Computed values

Task: estimate the PET-OMat-S (machine-learned potential) result for PuB2C in R-3m (+4.5% biaxial strain in the (10-10) plane).
Answer: average volume per atom 12.0 Å^3/atom

Q: What does PBEsol give for trigonal ZrTiMoN₃ in P312, trigonal?
A: The average volume per atom is 10.4 Å^3/atom.

Task: estimate the r²SCAN+rVV10 result for monoclinic Co₂ZrSe₃ in P2₁/m, monoclinic.
Answer: average volume per atom 21.2 Å^3/atom

Task: estimate the MACE-MPA-0 (machine-learned potential) result for cubic V₆CuAu in Pm-3, cubic.
Answer: average volume per atom 13.8 Å^3/atom

Q: What does r²SCAN give for orthorhombic TbPtGe in Pnma, orthorhombic?
A: The average volume per atom is 19.4 Å^3/atom.
Measurements on it find a volume of 18.98 Å³/atom (diffraction).

Q: What does r²SCAN+rVV10 give for orthorhombic YCoRuP₂ in F222, orthorhombic?
A: The average volume per atom is 14.4 Å^3/atom.

Q: What does rev-vdW-DF2 give for orthorhombic MnNiSeS in Pmm2, orthorhombic (uniaxially strained by -1% along [010])?
A: The average volume per atom is 17.1 Å^3/atom.

Task: estimate the r²SCAN result for Tc2Co3Ga in Cmmm.
Answer: average volume per atom 12.7 Å^3/atom

Q: What does r²SCAN give for Ti4Sn2N in Pbam?
A: The average volume per atom is 16.7 Å^3/atom.

Task: estimate the r²SCAN result for tetragonal RhPdPt₆ in P4/mmm, tetragonal.
Answer: average volume per atom 15.1 Å^3/atom

Task: estimate the r²SCAN+rVV10 result for hexagonal Fe₄ZnGaN₂ in P-6m2, hexagonal.
Answer: average volume per atom 10.6 Å^3/atom

Task: estimate the HSE06 result for monoclinic Hg₂OS in Cm, monoclinic.
Answer: average volume per atom 21.3 Å^3/atom

Task: estimate the r²SCAN+rVV10 result for monoclinic Ba₂ZnSbP in P2₁/m, monoclinic.
Answer: average volume per atom 33.6 Å^3/atom

Q: What does LDA give for Cd2Zn3Ga3 in R32?
A: The average volume per atom is 16.8 Å^3/atom.

Q: What does r²SCAN give for tetragonal ScRuSn₂ in P4/nmm, tetragonal?
A: The average volume per atom is 20.9 Å^3/atom.

Q: What does MACE-MPA-0 (machine-learned potential) give for ZnIn2S2Te2 in P1?
A: The average volume per atom is 30.3 Å^3/atom.